Zr4Ru2In5 (#10)
functional: DFT-r2SCAN
average volume per atom: 21.2 Å³ per atom

Co3NiIr5Pt (Pm)
functional: DFT-r2SCAN
average volume per atom: 13.2 Å³ per atom

CoNi3 (Pmmn)
functional: DFT-r2SCAN
average volume per atom: 10.6 Å³ per atom

FeSi-type rhenium monosilicide
functional: DFT-r2SCAN
average volume per atom: 13.5 Å³ per atom
experiment: volume = 13.61 Å³/atom (diffraction)

Y4SnS2 (Cmcm)
functional: r2SCAN+rVV10
average volume per atom: 24.8 Å³ per atom

C15 ZrCr2
functional: B3LYP
average volume per atom: 18.1 Å³ per atom
experiment: volume = 15.65 Å³/atom (diffraction)

Hf3TaS2Te5Se (#6), under biaxial strain of +3% in the (010) plane
functional: r2SCAN+D3(BJ)
average volume per atom: 28.7 Å³ per atom

MnFeS2 (#115), under biaxial strain of -1% in the (001) plane
functional: rev-vdW-DF2
remark: not the ground state; doubtful
average volume per atom: 16.8 Å³ per atom

Mn3Fe2Si3 (#193)
functional: DFT-r2SCAN
average volume per atom: 12.2 Å³ per atom

Lu2PbI2 (#166), under biaxial strain of -2.25% in the (0001) plane
functional: rVV10
average volume per atom: 33.6 Å³ per atom

Dy5Si3C (#193)
functional: DFT-r2SCAN
average volume per atom: 22.0 Å³ per atom

ordered Si0.5Sn0.5 (#187), pressurized to 0.5 GPa
functional: DFT-r2SCAN
average volume per atom: 26.9 Å³ per atom

Nb3Mo5 (#229)
functional: mBEEF
average volume per atom: 16.1 Å³ per atom

MnNiSeS3 (#8)
functional: rev-vdW-DF2
average volume per atom: 16.9 Å³ per atom

Pd5BiSe2 (#139)
functional: r2SCAN+rVV10
average volume per atom: 18.9 Å³ per atom

Ba2PtH6 (#64)
functional: DFT-r2SCAN
average volume per atom: 14.5 Å³ per atom

WAl5 (P6322)
functional: mBEEF
average volume per atom: 14.9 Å³ per atom

Ti2TaGe3 (P2/m)
functional: DFT-r2SCAN
average volume per atom: 16.0 Å³ per atom

In4B6O15 (#146)
functional: DFT-r2SCAN
average volume per atom: 13.2 Å³ per atom

Ta2Co2Zn (#127)
functional: DFT-r2SCAN
average volume per atom: 14.2 Å³ per atom

lutetium pyrosilicate (Lu2Si2O7) (#96)
functional: DFT-r2SCAN
average volume per atom: 11.7 Å³ per atom
experiment: volume = 11.70 Å³/atom (293 K, diffraction)

LaNiCuSi2 (#129)
functional: DFT-r2SCAN
average volume per atom: 16.5 Å³ per atom

ordered NdCd0.5Hg0.5 (#123), periodic 1/1 multilayer
functional: DFT-r2SCAN
remark: doubtful: the cells may be in different spin or electronic states, so their differences needn't come from the stated change
average volume per atom: 29.1 Å³ per atom

W2Si3O12 (#1)
functional: DFT-r2SCAN
average volume per atom: 14.6 Å³ per atom

ScGe2SbTe5 (P3m1), -2% biaxial strain in the (0001) plane
functional: r2SCAN+rVV10
average volume per atom: 28.3 Å³ per atom

molybdenum diphosphide (MoP2) (#36), under biaxial strain of +1.6% in the (001) plane
functional: DFT-r2SCAN
average volume per atom: 15.1 Å³ per atom

CaAlF6 (#225)
functional: DFT-r2SCAN
average volume per atom: 16.4 Å³ per atom

indium oxide (In2O3) (#62)
functional: DFT-r2SCAN
average volume per atom: 11.9 Å³ per atom
experiment: In2O3 (R-3c): volume = 12.61 Å³/atom (diffraction)

Sc5Ir6Zn (Immm)
functional: DFT-r2SCAN
average volume per atom: 16.0 Å³ per atom

Hg2GeTe4 (#19)
functional: r2SCAN+rVV10
average volume per atom: 32.9 Å³ per atom

Li4Mn3Fe(BO3)4 (#1)
functional: r2SCAN+U
average volume per atom: 9.9 Å³ per atom

ScTa2Fe3 (#123)
functional: DFT-r2SCAN
average volume per atom: 14.7 Å³ per atom